Calculated properties

compound; symmetry; system; experiment; method; remark; result
amorphous As5Ge30Se65; -; -; -; r²SCAN+rVV10; "a learned potential made the glass; its conductivities tend to be high"; "minimum thermal conductivity κ_min at 300 K from the Cahill model 0.26 W/m-K; high-T Cahill-Watson-Pohl minimum thermal conductivity 0.26 W/m-K; speed of sound (longitudinal) 2.20 km s⁻¹; transverse speed of sound 1.22 km s⁻¹"
Rh2CoIn; I4/mmm, #139; -; -; PBEsol; -; softest optical mode frequency at q = 0 (negative if unstable) 149.0 cm⁻¹
film of tetragonal NbP (103) on eulytine-type Bi4Ge3O12 (110); -; -; -; r²SCAN+rVV10; -; "minimum atom–atom distance between film and substrate 1.63 Å; interface dipole potential 0.43 eV"
CrNi2B4; Immm; -; -; r²SCAN; -; "interband ε_2 at 3 eV 13; interband ε_2 at 5 eV 8.6"
Sr2CuZn; R3m, #160; -; -; r²SCAN+rVV10; -; "elastic modulus c11 49.6 GPa; elastic modulus c12 21.5 GPa; elastic modulus c13 11.6 GPa; elastic modulus c33 28.0 GPa; elastic modulus c44 6.3 GPa; elastic modulus c14 2.7 GPa"
Ba4Sc2Zr2O11; P4/mmm; -; -; HSE06; -; computed direct gap E_g^dir 3.22 eV
NbNi; P4/mmm, #123; cell parameters taken from VNi; -; HSE06; -; softest optical mode frequency at q = 0 (negative if unstable) 239.5 cm⁻¹
SrCo4O8; C2/m; -; -; r²SCAN+U; -; "computed volume deformation potential of the minimum direct band gap 0.91 eV; normalized volume derivative of the magnetic moment, (V/M)(dM/dV) 1.44; bulk modulus −V(∂P/∂V) 93.6 GPa"
lanthanum diarsenide; P2_1/c, #14; -; -; r²SCAN+rVV10; -; "mean atoms-in-molecules (AIM) basin volume for La 22.0 Å3; mean atoms-in-molecules (AIM) basin volume for As 26.6 Å3"
CaLa4Ag5; P4/mmm, #123; -; -; r²SCAN; -; "bare intraband plasma frequency ħω_p 4.26 eV; smallest principal Drude plasma energy ħω_p 3.56 eV; lowest plasmon energy 10.56 eV; −ε_1/ε_2 at 633 nm 0.35; solar absorptivity of the opaque material 40 %; visible light transmission (VLT) through a 10 nm film 38 %"
NaSrTa2O6; R-3, #148; -; -; PBEsol; -; bulk modulus K 156 GPa
C9H13Cl2CoNS2; P-1, #2; -; -; r²SCAN+rVV10; -; effective mass of holes at 11° to the ab-plane normal 17 m0
CsAgCu2I4; I222, #23; -; -; r²SCAN+rVV10 shifted to the HSE06 gap; -; "static refractive index n(0) 2.00; electronic dielectric constant 4.01; index of refraction at 589 nm 2.08; Δn(λ → ∞) 0.093; birefringence at 589 nm 0.093; V-number 18"
Y3RhAl3Sn2; P-62m, #189; -; -; r²SCAN; -; "magnitude of the Al quadrupole coupling constant 9.81 MHz; highest ν_NQR(Al) 2.94 MHz; tin electric field gradient (V_zz) -14.9 ×10²¹ V/m²; electric field gradient asymmetry η at the tin nucleus 0.00"
Mg2WPt3; P4/mmm, #123; -; -; SOGGA; -; density of states within about 0.2 eV of the Fermi energy 0.364 states/eV per atom
Sc2MgAu; P4/mmm, #123; -; -; r²SCAN; -; "average Sc Bader charge 1.35 e; average Mg Bader charge -0.34 e; average Au Bader charge -2.35 e"
CuIn2PS2; I-4m2; C on P's site, in the growth that favours it most; -; r²SCAN with HSE06 band edges; -; defect formation enthalpy with the Fermi energy at midgap 2.16 eV
α-GaF3 (10-14) deposited on trigonal Te (10-10); -; -; -; r²SCAN+rVV10 with HSE06 band edges; -; "barrier height for holes going from GaF3 to Te -6.91 eV; barrier height for electrons going from Te to GaF3 0.44 eV"
Zr2AlN; P63/mmc; -; -; r²SCAN; -; "critical strain at the ideal tensile strength 24 %; c-axis ideal tensile strength σ_ideal 27.05 GPa"
La2Ir5P2; P4/mmm, #123; -; -; r²SCAN; -; "optical absorption per unit volume of a small spherical particle in water between 400 and 700 nm 14 μm²/μm³; optical absorption per unit volume of a small spherical particle in water between 700 and 1350 nm 3.7 μm²/μm³"
vanadium(III) oxyfluoride(001) slab; P4_12_12, #92; 9.1 Å thick film; -; WC; -; computed bandgap energy 0.00 eV
amorphous Ga5Ge12Se74Si9; -; -; -; a learned potential; -; "mass per unit volume 3.807 g/cm^3; atomic density 31.335 atoms/nm³; average coordination 2.536"
double perovskite BYNO; -; -; band gap 3.8 eV (powder, diffuse reflectance); DD-r²SCANH with spin-orbit coupling; -; computed bandgap energy 5.37 eV
osmium tetracarbonyl dichloride; C2/c, #15; -; -; r²SCAN+rVV10; -; "mean atoms-in-molecules (AIM) basin volume for Os 13.8 Å3; mean atoms-in-molecules (AIM) basin volume for C 9.3 Å3; mean atoms-in-molecules (AIM) basin volume for O 18.3 Å3; mean atoms-in-molecules (AIM) basin volume for Cl 32.0 Å3"
MnCo3Ga4; P4/mmm, #123; -; -; PBEsol; -; "isotropic aggregate V_S 2.971 km s⁻¹; Debye temperature (elastic) 434.6 K"
PtCuSn2(0001) slab; P-3m1, #164; half a layer of Cu termination above Sn; -; r²SCAN; -; change in distance of the outermost Cu atoms from the slab midplane on relaxation -0.20 Å
K4MnF6; R-3c, #167; -; -; r²SCAN+U; -; "theoretical density 2.89 g/cm^3; decomposition energy ΔE_d (compound minus competing phases) 8 meV per atom"
NbAuZn; P4/nmm; -; -; r²SCAN; -; "elastic modulus c11 218 GPa; elastic modulus c12 123 GPa; elastic modulus c13 118 GPa; elastic modulus c33 200 GPa; elastic modulus c44 56.3 GPa; elastic modulus c66 18.4 GPa"
Cu2HgSiS4; Pmn2_1, #31; -; -; derived from AMSET without the carriers' screening of phonons (r²SCAN's bands fitted to HSE06's, with spin-orbit coupling), and from the phonons' Boltzmann equation (r²SCAN+rVV10); -; maximum n-type thermoelectric figure of merit at 600 K (κ_L scaled from 300 K) 0.28
MgAg2Al; Fm-3m, #225; -; -; r²SCAN; -; E_f -0.16 eV atom⁻¹
La5PTe4; I4/mmm, #139; -; -; r²SCAN+rVV10; -; worst-axis resistivity scaling figure of merit ρ_0 × λ 37.6 ×10⁻¹⁶ Ω m²
Ti3B4; Immm, #71; -; -; r²SCAN; -; "(1/ρ)(dρ/dT) at 300 K 0.50 % per K; specific electrical resistance at 77 K 0.44 μΩ cm; 8 nm wire resistivity at 300 K along the best of three axes 16 μΩ cm; 300 K current-weighted mean free path of conduction electrons 12 nm; Drude scattering time τ at 300 K 23 fs; κ_e (Wiedemann–Franz, 300 K) 56 W/m-K"